Compound; Symmetry; Case; Functional; Result; measured
ordered Zr0.5Ti0.5Te; P-6m2; element: Te; PBEsol, harmonic, at constant volume; harmonic lattice specific heat at 298 K computed with the PBEsol functional 47.0 J/(mol K); -
calcium indium fluoride (Ca2InF7); Aem2; -; PBEsol, harmonic; "ω_upper/ω_lower for the first phonon band gap (PBEsol, 1 if none) 1; ZPE (PBEsol) 47.1 meV per atom; vibrational entropy at 298 K (PBEsol) 247 J/(mol K); harmonic lattice specific heat at 298 K computed with the PBEsol functional 217 J/(mol K)"; -
LiBF4; Cmcm; -; r2SCAN, harmonic; "r2SCAN ratio of the top to the bottom of the first phonon gap (1 if gapless) 1.38; r2SCAN ZPE 83.0 meV per atom; harmonic vibrational entropy at 298 K from r2SCAN 112.8 J/(mol K)"; -
magnesium ruthenium boride (MgRuB); Fddd; -; r2SCAN, quasi-harmonic to first order, at constant pressure, with the electrons' part, if any; Cp(300 K) from r2SCAN 61.5 J/(mol K); -
B2 RhY; Pm-3m; -; PBEsol; "mean coefficient of linear thermal expansion at T = 300 K 9.503 ppm/°C; thermodynamic Grüneisen parameter γth at 300 K 1.651; Cp(300 K) 49.52 J/(mol K); S_298.15 77.94 J/(mol K)"; -
rock-salt CaO; Fm-3m; -; PET-OMAD-S (machine-learned potential); "mean coefficient of linear thermal expansion at T = 300 K 12.00 ppm/°C; thermodynamic Grüneisen parameter γth at 300 K 1.524; Cp(300 K) 43.10 J/(mol K); S_298.15 41.24 J/(mol K)"; linear thermal expansion coefficient 13.6 10⁻⁶/K (293 to 1473 K), Grüneisen parameter 1.35 (300 K), heat capacity 42.1 J/(mol K) (B1, 298.15 K), standard entropy 38.2 J/(mol K) (lime)
ZnRu2Se4S; Pca2_1; -; r2SCAN, harmonic, at constant volume; harmonic vibrational heat capacity at 298 K calculated with r2SCAN 182.4 J/(mol K); -
indium antimonide (InSb); -; -; PBEsol; "mean coefficient of linear thermal expansion at T = 300 K 5.130 ppm/°C; thermodynamic Grüneisen parameter γth at 300 K 0.568; Cp(300 K) 48.48 J/(mol K); S_298.15 88.92 J/(mol K)"; linear thermal expansion coefficient 5.04 10⁻⁶/K (300 K, handbook value), Grüneisen parameter 0.8, heat capacity 48 J/(mol K) (zincblende), standard entropy 20.95 cal/(mol K) (298 K)
GeOs2Se2S; P21; element: Ge; a learned potential, harmonic, on a structure that the potential relaxed and DFT didn't; "edge ratio ν_high/ν_low of the lowest-lying vibrational band gap predicted by an ML potential (1 for a gapless spectrum) 1.1; zero-point energy from a machine-learned potential 41.1 meV per atom; vibrational entropy at 298 K by a learned potential 160.2 J/(mol K); average vibrational frequency of Ge from a machine-learning potential 213 1/cm; MLIP-predicted per-axis RMS thermal displacement of Ge atoms at 298 K 0.061 Å"; -
intermetallic Ru3Pd; Pm-3m; -; PBEsol; "mean coefficient of linear thermal expansion at T = 300 K 8.317 ppm/°C; thermodynamic Grüneisen parameter γth at 300 K 2.599; Cp(300 K) 99.40 J/(mol K); S_298.15 127.76 J/(mol K)"; -
intermetallic BeNi; Pm-3m; -; PBEsol; "mean coefficient of linear thermal expansion at T = 300 K 9.871 ppm/°C; thermodynamic Grüneisen parameter γth at 300 K 1.542; Cp(300 K) 39.90 J/(mol K); S_298.15 36.22 J/(mol K)"; -
chalcopyrite LiGaTe2; I-42d; -; PBEsol; "lowest zone-center optical phonon frequency (negative if imaginary) 41.83 1/cm; mean coefficient of linear thermal expansion at T = 300 K 9.294 ppm/°C; thermodynamic Grüneisen parameter γth at 300 K 0.622; Cp(300 K) 93.48 J/(mol K); S_298.15 154.04 J/(mol K)"; linear thermal expansion coefficient 9.8 10⁻⁶/K (chalcopyrite, 303 to 563 K, variable-temperature powder XRD)
sodium gold silicide (Na2Au3Si); R-3m; element: Si; a learned potential, harmonic, at constant volume, on a structure that the potential relaxed and DFT didn't; lattice specific heat Cv at 298 K (harmonic phonons, ML potential) 143.4 J/(mol K); -
sodium hafnium rhenium hydride (NaHfReH6); F-43m; -; PBEsol, harmonic; "ZPE (PBEsol) 139.4 meV per atom; vibrational entropy at 298 K (PBEsol) 121.5 J/(mol K)"; -
magnesium chromium oxide (MgCrO4); Cmcm; -; PBEsol, quasi-harmonic to first order, at constant pressure; PBEsol specific heat at constant pressure at 300 K 108.0 J/(mol K); -
MoWC2; P-3m1; -; PET-OMAD-S (machine-learned potential); S_298.15 68.44 J/(mol K); -
lutetium hafnium niobium oxide (LuHfNbO6); Pc; -; PBEsol, harmonic; "ω_upper/ω_lower for the first phonon band gap (PBEsol, 1 if none) 1; ZPE (PBEsol) 66.1 meV per atom; vibrational entropy at 298 K (PBEsol) 180.9 J/(mol K); harmonic lattice specific heat at 298 K computed with the PBEsol functional 171.9 J/(mol K)"; -
cobalt molybdenum nitride (Co7Mo9N16); P-3m1; -; a learned potential, harmonic, on a structure that the potential relaxed and DFT didn't; "edge ratio ν_high/ν_low of the lowest-lying vibrational band gap predicted by an ML potential (1 for a gapless spectrum) 1.33; zero-point energy from a machine-learned potential 73.2 meV per atom; vibrational entropy at 298 K by a learned potential 534 J/(mol K)"; -
intermetallic Y2MgRh; Fm-3m; -; a learned potential, quasi-harmonic to first order, at constant pressure, on a structure that the potential relaxed and DFT didn't; constant-pressure heat capacity at 300 K from a machine-learning potential 97.2 J/(mol K); -
CdHgSeTe; P3m1; -; PBEsol; "lowest zone-center optical phonon frequency (negative if imaginary) 23.84 1/cm; mean coefficient of linear thermal expansion at T = 300 K 4.389 ppm/°C; in-plane (⊥ c) coefficient of linear thermal expansion at 300 K 5.581 ppm/°C; c-axis coefficient of thermal expansion (CTE) at 300 K 2.006 ppm/°C; thermodynamic Grüneisen parameter γth at 300 K 0.465; Cp(300 K) 97.44 J/(mol K)"; -
SrAlSiH; P3m1; -; PBEsol; S_298.15 89.48 J/(mol K); -
Zr2BN; Cmcm; -; PBEsol, quasi-harmonic to first order, at constant pressure; PBEsol specific heat at constant pressure at 300 K 77.6 J/(mol K); -
ω-Ti; -; at 6 GPa; PBEsol; "lowest zone-center optical phonon frequency (negative if imaginary) 140.7 1/cm; mean coefficient of linear thermal expansion at T = 300 K 6.708 ppm/°C; in-plane (⊥ c) coefficient of linear thermal expansion at 300 K 8.671 ppm/°C; c-axis coefficient of thermal expansion (CTE) at 300 K 2.781 ppm/°C; thermodynamic Grüneisen parameter γth at 300 K 1.121; Cp(300 K) 23.84 J/(mol K)"; "Ti (P6/mmm) at ambient pressure: linear thermal expansion coefficient 8.36 10⁻⁶/K (polycrystal, 300 K, X-ray diffraction), linear thermal expansion coefficient 8.44 10⁻⁶/K (polycrystal, in the basal plane, 300 K, X-ray diffraction), linear thermal expansion coefficient 8.25 10⁻⁶/K (polycrystal, along c, 300 K, X-ray diffraction); Ti (P63/mmc) at ambient pressure: Grüneisen parameter 1.18 (at normal volume (V/V0 = 1)); Ti (α, P63/mmc) at ambient pressure: heat capacity 24.9 J/(mol K) (298 K)"
Fr2CdSnPo4; C2; -; r2SCAN+rVV10, harmonic; "r2SCAN ratio of the top to the bottom of the first phonon gap (1 if gapless) 1.24; r2SCAN ZPE 12.4 meV per atom; harmonic vibrational entropy at 298 K from r2SCAN 472.8 J/(mol K)"; -